DFT results

Formula; Space group; Case; Theory; Remark; Result; experimental value
trigonal PbFe2Ca3O9; #164; lattice fixed to that of Ba3Fe2PbO9; PBEsol+DMFT; -; "largest lasting moment of a d shell in the paramagnet 3.815 μB; largest instantaneous moment of a d shell 3.969 μB"; -
LiAlSe2; P-4m2; -; G0W0 with spin-orbit coupling; -; calculated band gap 4.15 eV; LiAlSe2 (Pna21): band gap = 3.6 eV (powder, optical band gap)
monoclinic Sc2Te3; #11; -; r²SCAN+rVV10; -; "energy above hull 15 meV/atom; cohesive energy 4.61 eV/atom; density 5.24 g/cm³; formation energy with spin-orbit coupling -1.418 eV/atom"; "Sc2Te3 (Sc2Te3 type, rhombohedral, R-3m): density = 5.26 g/cm³ (298 K); Sc2Te3 (phase not stated): cohesive energy = 4.38 eV per atom (heats of formation)"
orthorhombic BiSbS3; #62; -; r²SCAN+rVV10; -; "barrier to sliding 8.21 meV/Å²; barrier to sliding, at the harder gap if there are two 8.21 meV/Å²"; -
tetragonal CeNF; #129; -; HSE; -; calculated band gap 2.49 eV; -
tetragonal SnIn2MgAs4; #121; Sb incorporated on the Sn sublattice, under the most favorable growth conditions for the defect; r²SCAN+rVV10 with HSE06 band edges; -; "formation energy with Fermi level at valence band top (charge +1) 0.08 eV; formation energy with Fermi level at valence band top (charge 0) 0.99 eV"; -
monoclinic Lu4O4H3F; #6; -; SevenNet-l3i5 (machine-learned potential); -; volume 12.0 Å³ per atom; -
Ba3S4I2; C2/c; O on I's site; r²SCAN+rVV10 with HSE06 band edges; further charges may be stable; emission width at 300 K (electron capture at charge 0) 0.41 eV; -
BaCo2F6; P-31m; Fe substituting for Co, 1 in 6; r²SCAN+rVV10; -; "net spin moment of the cell 19 μB; largest spin moment on one atom 3.600 μB"; -
orthorhombic FeTiZr; #74; -; r²SCAN; -; "plasma frequency 2.80 eV; rms Fermi velocity 3.21 ×10⁵ m/s; resistivity times mean free path 21.5 ×10⁻¹⁶ Ω m²; lowest plasma frequency 2.38 eV; highest plasma frequency 3.27 eV; resistivity times mean free path along best axis 16.1 ×10⁻¹⁶ Ω m²"; -
monoclinic UB4O8; #15; evaluated at temperature T = 600 K; r²SCAN+U; -; "lattice thermal conductivity 6.4 W/(m K); isotopically pure lattice thermal conductivity 6.4 W/(m K); lattice thermal conductivity in 100 nm grains 5.0 W/(m K); lattice thermal diffusivity 1.6 mm²/s; isochoric heat capacity 3.91 MJ/(m³ K); heat capacity weighted anharmonic linewidth percent of frequency 1.7"; -
a-Ge29Te71 (at.%); -; -; r²SCAN with HSE06's shift; a learned potential made the glass; refractive index at 1550 nm 4.426; -
orthorhombic Zn3Ir2Ca3; #63; -; r²SCAN; -; "plasma frequency 2.99 eV; rms Fermi velocity 4.59 ×10⁵ m/s; resistivity times mean free path 27.7 ×10⁻¹⁶ Ω m²; lowest plasma frequency 2.49 eV; highest plasma frequency 3.44 eV; resistivity times mean free path along best axis 24.4 ×10⁻¹⁶ Ω m²"; -
ScRhGa; Pnma; -; r²SCAN; -; "reflectance (450 nm) 51 %; reflectance (550 nm) 51 %; reflectance (633 nm) 51 %; reflectance (650 nm) 52 %"; -
orthorhombic In3ZnRhLa; #51; -; r²SCAN; -; volume 22.0 Å³ per atom; -
hexagonal Ti4C2PS; #187; -; r²SCAN; -; "states at the Fermi level per eV per atom of its element (Ti 3d) 0.67; states at the Fermi level per eV per atom of its element (C 2p) 0.058; states at the Fermi level per eV per atom of its element (P 3p) 0.19; states at the Fermi level per eV per atom of its element (S 3p) 0.060"; -
trigonal Cu2Mg2Sr3As4; #164; Li incorporated on the Mg sublattice, under the most favorable growth conditions for the defect; r²SCAN with HSE06 band edges; -; formation energy with Fermi level in mid gap -0.56 eV; -
BaSr3Pd; Pm-3m; -; mBEEF; doubtful; density of states within about 0.2 eV of the Fermi level 0.853 states/eV per atom; -
russellite WBi2O6; -; -; r²SCAN; -; volume 13.9 Å³ per atom; volume = 13.53 Å³/atom (296 K, diffraction)
Sn2VF6; P-3m1; -; HSE; -; calculated band gap 2.20 eV; -
cubic GaHgIr2; #225; -; DFT-LDA; without LO-TO splitting; highest zone-center phonon frequency 179 cm⁻¹; -
tetragonal GaFe2; #140; -; PBEsol+SOC; -; net magnetic moment 1.56 μB per atom; -
monoclinic Pt2Y5O12; #12; temperature: 300; Boltzmann equation in PET-OMat, on a structure that the potential relaxed and DFT didn't; -; "mean width of the phonons, as a share of their frequency, at 300 K by the Boltzmann equation in a learned potential 1.91 %; share of the lattice thermal conductivity that is tunnelling between modes at 300 K by the Boltzmann equation in a learned potential 5.44 %; share of the heat-carrying phonons' scattering that is by four-phonon collisions at 300 K by the Boltzmann equation in a learned potential 3.2 %; free path beyond which half of the heat is carried at 300 K by the Boltzmann equation in a learned potential 49.1 nm"; -
Na4PbGe2S6; C2; at 300 K; r²SCAN; -; "lattice thermal conductivity (a) 0.90 W/(m K); lattice thermal conductivity (b) 0.81 W/(m K); lattice thermal conductivity (c) 1.1 W/(m K)"; -
monoclinic PdNb2Si2; #12; -; r²SCAN; -; "permittivity at 633 nm (ε1) 3.5; permittivity at 633 nm (ε2) 22"; -
orthorhombic Pb2CaTe3(010); #71; film thickness 12.8 Å; vdW-DF3-opt1; doubtful: it includes the strain energy of another functional's geometry; surface energy 0.34 J/m²; -
orthorhombic Mg8B5N10I; #74; evaluated at temperature T = 300 K; r²SCAN; -; "median free path (heat carriers) 35 nm; median speed (heat carriers) 2.5 km/s; median lifetime (heat carriers) 12 ps"; -
monoclinic C3N3Cl3; #15; -; r²SCAN+D4; -; net magnetic moment 0.00 μB per atom; -
cubic Cr2BaS5; #227; -; r²SCAN; -; calculated band gap 0.00 eV; -
tetragonal Au2S; #129; -; r²SCAN+rVV10; -; "mean Bader charge (Au) 0.17 e; mean Bader charge (S) -0.33 e"; -
bunsenite (NiO); -; -; r²SCAN; -; net magnetic moment 0.00 μB per atom; -
orthorhombic GaRh5Ti2; #55; -; r²SCAN; -; "shear modulus 108 GPa; Young's modulus 281 GPa"; -